Calculated properties

Task: estimate the HSE06 result for jeppeite (Ti6K2O13) [#12] (remark: without LO-TO splitting).
Answer: highest-frequency Γ mode without LO–TO splitting 940 cm-1

Q: What does PBEsol give for Ga3La [#221] (remark: without LO-TO splitting)?
A: The highest-frequency Γ mode without LO–TO splitting is 176 cm-1.

Q: What does PET-OMAD-S (machine-learned potential) give for AlAu2Hf [#225] (remark: without LO-TO splitting)?
A: The highest-frequency Γ mode without LO–TO splitting is 201 cm-1.

Q: What does PBE give for CsCl-type AlIr (remark: without LO-TO splitting)?
A: The highest-frequency Γ mode without LO–TO splitting is 278 cm-1.

Q: What does PBEsol give for AlB2-type NbB2 (remark: without LO-TO splitting)?
A: The highest-frequency Γ mode without LO–TO splitting is 809 cm-1.

Q: What does r2SCAN give for GaBiO3 [#8] (remark: without LO-TO splitting)?
A: The highest-frequency Γ mode without LO–TO splitting is 650 cm-1.

Experimentally, AlAs (F-43m) has a highest zone-centre phonon of 363 cm⁻¹ (zinc blende, Raman).
Q: What does PBEsol give for zinc-blende AlAs [F-43m] (remark: without LO-TO splitting)?
A: The highest-frequency Γ mode without LO–TO splitting is 353 cm-1.

Experiment gives unstrained BaF2 (fluorite, Fm-3m) a highest zone-centre phonon of 240.9 cm⁻¹ (single crystal, 300 K, Raman spectroscopy).
Q: What does PBEsol give for cubic BaF2 [#225] (uniaxial strain ε = +1.2% along [001]) (remark: without LO-TO splitting)?
A: The highest-frequency Γ mode without LO–TO splitting is 248 cm-1.

Q: What does MACE-MPA-0 (machine-learned potential) give for Ru2NbAl [#123] (remark: without LO-TO splitting)?
A: The highest-frequency Γ mode without LO–TO splitting is 350 cm-1.

Q: What does Stillinger-Weber (force field) give for Cd2HgS2Se [I-4m2] (remark: without LO-TO splitting)?
A: The highest-frequency Γ mode without LO–TO splitting is 358 cm-1.

Q: What does r2SCAN give for CdSe2C2N2 [#14] (remark: without LO-TO splitting)?
A: The highest-frequency Γ mode without LO–TO splitting is 2182 cm-1.

Q: What does PBEsol give for CaHg2 [P6/mmm] (remark: without LO-TO splitting)?
A: The highest-frequency Γ mode without LO–TO splitting is 128 cm-1.

Q: What does PET-OMAD-S (machine-learned potential) give for ScInN2 [R3m] (remark: without LO-TO splitting)?
A: The highest-frequency Γ mode without LO–TO splitting is 587 cm-1.

Task: estimate the PBEsol result for collapsed tetragonal CaFe2As2 [I4/mmm] (remark: without LO-TO splitting).
Answer: highest-frequency Γ mode without LO–TO splitting 334 cm-1

Q: What does r2SCAN give for VTiN3 [#9] (remark: without LO-TO splitting)?
A: The highest-frequency Γ mode without LO–TO splitting is 979 cm-1.

Q: What does r2SCAN give for beta-TaBiO4 (remark: without LO-TO splitting)?
A: The highest-frequency Γ mode without LO–TO splitting is 913 cm-1.

Q: What does PBEsol give for Mo2Ti2CN [#119] (remark: without LO-TO splitting)?
A: The highest-frequency Γ mode without LO–TO splitting is 760 cm-1.

Q: What does r2SCAN give for AgZr2 [#139] ((001) biaxial strain, ε = +1.5%) (remark: without LO-TO splitting)?
A: The highest-frequency Γ mode without LO–TO splitting is 205 cm-1.

Task: estimate the r2SCAN+rVV10 result for NbNS [P21/m] (remark: without LO-TO splitting).
Answer: highest-frequency Γ mode without LO–TO splitting 685 cm-1

Q: What does PET-OMAD-S (machine-learned potential) give for TaSb2 [#12] (remark: without LO-TO splitting)?
A: The highest-frequency Γ mode without LO–TO splitting is 221 cm-1.

Task: estimate the PET-OMat-S (machine-learned potential) result for PtIrMoW [#25] (remark: without LO-TO splitting).
Answer: highest-frequency Γ mode without LO–TO splitting 201 cm-1

In the lab, CuI (F-43m) shows a highest zone-centre phonon of 133 cm⁻¹ (single crystal, 80 K, Raman).
Q: What does PET-OMAD-S (machine-learned potential) give for wurtzite CuI (remark: without LO-TO splitting)?
A: The highest-frequency Γ mode without LO–TO splitting is 156 cm-1.

Task: estimate the r2SCAN result for BaB2O3F2 [#150] (remark: without LO-TO splitting).
Answer: highest-frequency Γ mode without LO–TO splitting 1056 cm-1

Q: What does PBEsol give for SrZn2As2 [P-3m1] (remark: without LO-TO splitting)?
A: The highest-frequency Γ mode without LO–TO splitting is 197 cm-1.

Q: What does PBEsol give for AlRhRuTa [#99] (remark: without LO-TO splitting)?
A: The highest-frequency Γ mode without LO–TO splitting is 340 cm-1.

Task: estimate the r2SCAN result for ReKO4 [#12] (remark: without LO-TO splitting).
Answer: highest-frequency Γ mode without LO–TO splitting 1007 cm-1

Q: What does PET-MAD-S 1.6 (machine-learned potential) give for AlB2-type YB2 ((10-10) biaxial strain, ε = +1.5%) (remark: without LO-TO splitting)?
A: The highest-frequency Γ mode without LO–TO splitting is 600 cm-1.

Task: estimate the PBEsol result for ZrMo3N4 [#187] (remark: without LO-TO splitting).
Answer: highest-frequency Γ mode without LO–TO splitting 661 cm-1

Q: What does EAM (force field) give for AlCu [#187] (remark: without LO-TO splitting)?
A: The highest-frequency Γ mode without LO–TO splitting is 305 cm-1.

Task: estimate the SevenNet-0 (machine-learned potential) result for VAlS4 [#65] (remark: without LO-TO splitting).
Answer: highest-frequency Γ mode without LO–TO splitting 406 cm-1

Q: What does PBEsol give for Al2GaAs3 [#119] (remark: without LO-TO splitting)?
A: The highest-frequency Γ mode without LO–TO splitting is 383 cm-1.

Task: estimate the r2SCAN+rVV10 result for CaPbCl4 [P4/mmm] (remark: without LO-TO splitting).
Answer: highest-frequency Γ mode without LO–TO splitting 226 cm-1